Simulation summary

* La-Pd-Cu-Sn compound LaPdCuSn2 (P21/m, monoclinic): DFT-r2SCAN ħω_p 4.85 eV, vF,rms 6.67 ×10⁵ m/s, ρλ 14.8 ×10⁻¹⁶ Ω m², ħω_p,min 3.86 eV, ωp,max 5.32 eV, product of resistivity and electron mean free path along the most favourable axis 12.3 ×10⁻¹⁶ Ω m²
* Ba4Zr3O10 (barium zirconium oxide) (I4/mmm, tetragonal): QSGW with the vertex vertex-corrected QSGW band gap 6.22 eV, vertex-corrected QSGW direct band gap 6.52 eV
* Hf3S5Te (P31m, trigonal): PET-MAD-S 1.6+D3(BJ) (machine-learned potential) stiffness matrix element C44 8.71 GPa, Poisson's ratio (Voigt–Reuss–Hill average) 0.218
* WNi4P16 (tungsten nickel phosphide) (C2/c, monoclinic): DFT-r2SCAN volume per atom 14.5 A^3/atom
* La6RhIrIn2 (R-3), 193Ir Mössbauer spectrum: DFT-r2SCAN δIS (Ir, rel. to Ir metal) 3.94 mm/s
* (0001) hexagonal GaS surface, S termination above Ga, from the bulk band edges: DFT-HSE06 surface ionization potential (IP) 6.11 eV; vs lab value: GaS (P63/mmc): surface ionisation energy 6.5 eV (ultraviolet photoemission in ultrahigh vacuum)
* GeHf2Sb (R3m, rhombohedral): DFT-r2SCAN n(Hf 5d) per atom summed over filled states 3.1, band center ε_5d − EF of occupied Hf states -2.42 eV, n(Ge 4s) per atom summed over filled states 1.3, band center ε_4s − EF of occupied Ge states -8.99 eV, n(Ge 4p) per atom summed over filled states 3.1, band center ε_4p − EF of occupied Ge states -2.79 eV
* LiSrSb (Pnma), at 300 K: r2SCAN+rVV10 wavenumber below which vibrational modes carry 50% of the heat current 59 1/cm, wavenumber below which vibrational modes carry 90% of the heat current 94 1/cm
* SrAg2F6 (strontium silver fluoride) (Cmcm, orthorhombic): DFT-r2SCAN C11 92.9 GPa, C12 29.9 GPa, C13 33.1 GPa, C22 45.1 GPa, C23 18.1 GPa, C33 82.3 GPa
* R3m BaTiO3(11-20) on R-3m Ca2PI(10-14): r2SCAN+rVV10 interface separation energy 0.93 J/m2, shortest interfacial contact distance 2.17 Å, potential step due to the interface dipole 0.19 eV
* Ru4RhAl (P-6m2): DFT-r2SCAN electronic DOS in a window of about ±0.2 eV centered on the Fermi energy 0.969 states/eV per atom, orientationally averaged unscreened plasma frequency 5.693 eV, basal-plane Drude plasma energy ħω_p 6.635 eV, unscreened plasma frequency along c 3.031 eV, direction-averaged ρλ 6.847 10⁻¹⁶ Ω m², ρλ perpendicular to the c-axis 5.195 10⁻¹⁶ Ω m²
* W-Ru-Al compound WRuAl (P3112, trigonal): DFT-HSE06 lowest ω_opt(Γ) (< 0 if imaginary) 80.48 1/cm
* NaTlBeCl4 (sodium thallium beryllium chloride) (P21/m, monoclinic): r2SCAN+rVV10 n(Tl 6s) per atom summed over filled states 1.9, DOS-weighted average of E − E_VBM over occupied Tl 6s states -2.65 eV, n(Tl 6p) per atom summed over filled states 0.7, n(Cl 3p) per atom summed over filled states 5.5, DOS-weighted average of E − E_VBM over occupied Cl 3p states -1.71 eV
* SrAg7F12 (strontium silver fluoride) (Cm, monoclinic): DFT-HSE06 size of the largest magnetic moment inside any silver atomic sphere 0.58 Bohr magnetons, size of the largest magnetic moment inside any fluorine atomic sphere 0.12 Bohr magnetons
* CsO8P2Pa (P-3, trigonal): DFT-r2SCAN energy separation ΔE to the next valence band 0.00 eV
* B3H3O7Zn (P21/c, monoclinic): DFT-r2SCAN modulus of elasticity in shear 34.5 GPa, E 87.8 GPa, ν 0.27, theoretical density 2.88 g/cc, hydrostatic bulk modulus 58.8 GPa, elastic anisotropy index Aᵁ 0.58
* BiMnSe2 (bismuth manganese selenide) (R-3m, rhombohedral): r2SCAN+rVV10 ħω_p 4.89 eV, vF,rms 7.38 ×10⁵ m/s, ρλ 16.9 ×10⁻¹⁶ Ω m², ħω_p,min 3.43 eV, ωp,max 5.47 eV, product of resistivity and electron mean free path along the most favourable axis 14.3 ×10⁻¹⁶ Ω m²
* P42/mnm CoGa3(100) on F-43m CuI(110): r2SCAN+rVV10 (remark: this method failed a lab check: work of separation) interface separation energy 1.02 J/m2
* Ti-V-Fe-Ru compound TiVFeRu (P4mm, tetragonal): DFT-r2SCAN wavelength of the dip in reflectivity 720 nm, reflectance at the dip minimum 55 %
* Au4WO5 (I-4), temperature: 600, bands: hse06, carriers: holes, doping: 19: strained cells' levels (r2SCAN, without spin-orbit coupling) valence-band deformation potential 1.3 eV
* HfZrO4 (hafnium zirconium oxide) (P21/c, monoclinic), (100)-oriented surface, O termination above Hf, from the bulk band edges: DFT-HSE06 CBM depth below vacuum 2.26 eV
* Co-Pt compound CoPt8 (I4/mmm, tetragonal), (001) biaxial strain, ε = +1.5%: DFT-PBEsol calculated Eg 0.00 eV
* Sc-Fe-Al compound Sc2Fe3Al (P63/mmc, hexagonal): r2SCAN + SOC scandium orbital moment m_orb for S ∥ c -0.003 Bohr magnetons, scandium orbital moment m_orb for S ∥ a -0.002 Bohr magnetons
* NiAs-type MgTe, hole transport: HSE06 + SOC (PF/τ)_max (300 K) 5.7 ×10¹⁰ W/(m K² s), (PF/τ)_max (600 K) 18 ×10¹⁰ W/(m K² s), (PF/τ)_max (900 K) 35 ×10¹⁰ W/(m K² s)
* CsSbO2 (C2/c), at 300 K: DFT-r2SCAN median group velocity of heat-carrying phonons along the direction of highest thermal conductivity 1.9 km/s, median relaxation time τ of the heat carriers in the direction of maximum thermal conductivity 3.2 ps
* Hf-Rh compound Hf2Rh3 (C2/m, monoclinic): DFT-r2SCAN average Bader charge of Hf 1.69 e, average Bader charge of Rh -1.13 e
* Pd4AuS (C2/c): DFT-r2SCAN average Bader charge of Pd 0.11 e, average Bader charge of Au -0.18 e, average Bader charge of S -0.28 e
* AuSn8W7O32 (P1): DFT-r2SCAN theoretical density 7.41 g/cc, E_hull (compound itself excluded from the hull) 168 meV atom⁻¹, E_coh per atom 5.51 eV atom⁻¹
* Ge/Si0.5625Ge0.4375 on Ge(110): HSE06 + SOC ΔEc (Si0.5625Ge0.4375 relative to Ge) -0.186 eV, ΔEv (Ge relative to Si0.5625Ge0.4375) 0.345 eV, calculated band gap of Ge 0.716 eV, calculated band gap of Si0.5625Ge0.4375 0.875 eV
* CaGa2SSe3 (P1, triclinic): DFT-HSE06 E_form -1.13 eV atom⁻¹
* AlNi2O7Sr2Y (Ima2, orthorhombic): r2SCAN+U and HSE06 highest polar longitudinal optical phonon frequency 889 1/cm
* Mn-Al compound Mn5Al (P4/mmm, tetragonal): PET-OMat-S (machine-learned potential) lowest ω_opt(Γ) (< 0 if imaginary) 130.2 1/cm